First-principles data

When tetragonal Ga₂TiZn₃ [P4/mmm] is calculated with r2SCAN, the compression modulus is 107 GPa.

We ran PET-OMAD-S (machine-learned potential) on cubic AuScSi [F-43m] and found that its compression modulus is 123 GPa.

We ran PBEsol on TiSiO4 [Cmmm] and found that its compression modulus is 258 GPa.

When BaPbWO5 [C2/m] is calculated with r2SCAN, the compression modulus is 47 GPa.

We ran PBEsol on trigonal GeMoTi [P3m1] and found that its compression modulus is 156 GPa.

We ran r²SCAN+rVV10 on tetragonal As₃RbZn₄ [P4/mmm] and found that its compression modulus is 41 GPa.

We ran PBEsol on c-boron nitride (+0.5% (111) biaxial strain) and found that its compression modulus is 373 GPa. When unstrained BN (cubic, F-43m) is measured, the bulk modulus is 370 GPa.

When rhombohedral C₂GeW [R3m] is calculated with PBEsol, the compression modulus is 204 GPa.

When orthorhombic AlAuNb [Cmcm] is calculated with r2SCAN, the compression modulus is 177 GPa.

When cubic NdB₆ (neodymium hexaboride) [Pm-3m] is calculated with PBE, the compression modulus is 175 GPa. Experiment gives it a bulk modulus of 205 GPa (200 K, from elastic constants).

When ZrTi3O8 [C222] is calculated with PET-OMAD-S (machine-learned potential), the compression modulus is 184 GPa.

When B1 rubidium iodide is calculated with PET-OMAD-S (machine-learned potential), the compression modulus is 11 GPa. When it is measured, the bulk modulus is 10.6 GPa (300 K).

We ran PBEsol on rhombohedral F₂InNa [R-3m] and found that its compression modulus is 50 GPa.

When rock-salt CdTe [Fm-3m] is calculated with PBEsol, the compression modulus is 56 GPa. Experimentally, it has a bulk modulus of 68.7 GPa (6-coordinate, high-pressure phase).

We ran PBE on monoclinic HfB (hafnium monoboride) [C2/m] and found that its compression modulus is 184 GPa.

When monoclinic ClF₂HgK [Pm] is calculated with r2SCAN, the compression modulus is 23 GPa.

When tetragonal Au₆Cu₃Mg [P4/mmm] is calculated with r2SCAN, the compression modulus is 143 GPa.

We ran PBEsol on atokite (Pd₃Sn) and found that its compression modulus is 180 GPa.

When scheelite-type barium molybdate(VI) (P = 6 GPa) is calculated with PBEsol, the compression modulus is 89 GPa. In the lab, BaMoO4 (scheelite, I41/a) shows a bulk modulus of 56 GPa (high-pressure synchrotron powder X-ray diffraction).

We ran PBEsol on AlB2-type titanium diboride and found that its compression modulus is 266 GPa. Measurements on it find a bulk modulus of 237 GPa.

We ran PET-OMAD-S (machine-learned potential) on tetragonal ordered Ta₀.₅Nb₀.₅Mo [P4/mmm] and found that its compression modulus is 208 GPa.

When B2 NiAl [Pm-3m] is calculated with PBE, the compression modulus is 159 GPa. Experiment gives it a bulk modulus of 158 GPa.

When MgZnSi2O6 [R3] is calculated with PBE, the compression modulus is 184 GPa.

We ran PET-OMAD-S (machine-learned potential) on LiF (lithium fluoride) (P = 15 GPa) and found that its compression modulus is 123 GPa. Experimentally, LiF (NaCl structure, Fm-3m) at ambient pressure has a bulk modulus of 67.1 GPa (298 K, adiabatic).

When Y3Sc2AlN6 [P3m1] is calculated with PET-OMat-S (machine-learned potential), the compression modulus is 173 GPa.

When tetragonal AlGeY [I4₁md] is calculated with PBEsol, the compression modulus is 86 GPa.

When monoclinic CrGeO₄ [C2/m] is calculated with r²SCAN+U, the compression modulus is 239 GPa.

When cubic Laves phase yttrium dialuminide is calculated with PET-OMAD-S (machine-learned potential), the compression modulus is 74 GPa. When YAl2 (Fd-3m) is measured, the bulk modulus is 80 GPa.

When KTaO3 [Pm-3m] is calculated with PET-MAD-S 1.6 (machine-learned potential), the compression modulus is 182 GPa. Experiment gives it a bulk modulus of 230 GPa.

When triclinic AlGa₄In₂O₁₂Sc [P1] is calculated with SevenNet-0 (machine-learned potential), the compression modulus is 139 GPa.

When calcite-type aluminium orthoborate is calculated with PET-OMAD-S (machine-learned potential), the compression modulus is 204 GPa. Experiment gives it a bulk modulus of 207.2 GPa (synchrotron powder XRD in a diamond anvil cell at room temperature).

We ran PBE on NiWNb2Mo4 [P4/nmm] (2 + 2 superlattice) and found that its compression modulus is 227 GPa.